Computed values

Q: What does a learned potential, quasi-harmonic to first order, on a structure that the potential relaxed and DFT didn't give for filled skutterudite BaOs<sub>4</sub>As<sub>12</sub>?
A: The average linear thermal expansion coefficient at 300 K (machine-learning potential) is 7.4 ppm/K, the MLIP-predicted mean CLTE, 300 K to 1000 K is 7.8 ppm/K, the MLIP-predicted mode-averaged Gruneisen parameter at T = 300 K is 1.50, the (∂P/∂T)_V at 300 K from a machine-learned interatomic potential is 3.14 MPa/K, the linear thermal expansion coefficient along the a axis at 300 K from a machine-learning potential is 7.4 ppm/K and the linear thermal expansion coefficient along the b axis at 300 K from a machine-learned potential is 7.4 ppm/K.

In the lab, ZrC (Fm-3m) shows a volume of 12.98 Å³/atom (298 K, diffraction).
Q: What does r²SCAN give for rock-salt ZrC (Fm-3m)?
A: The average volume per atom is 13.1 Å³ per atom.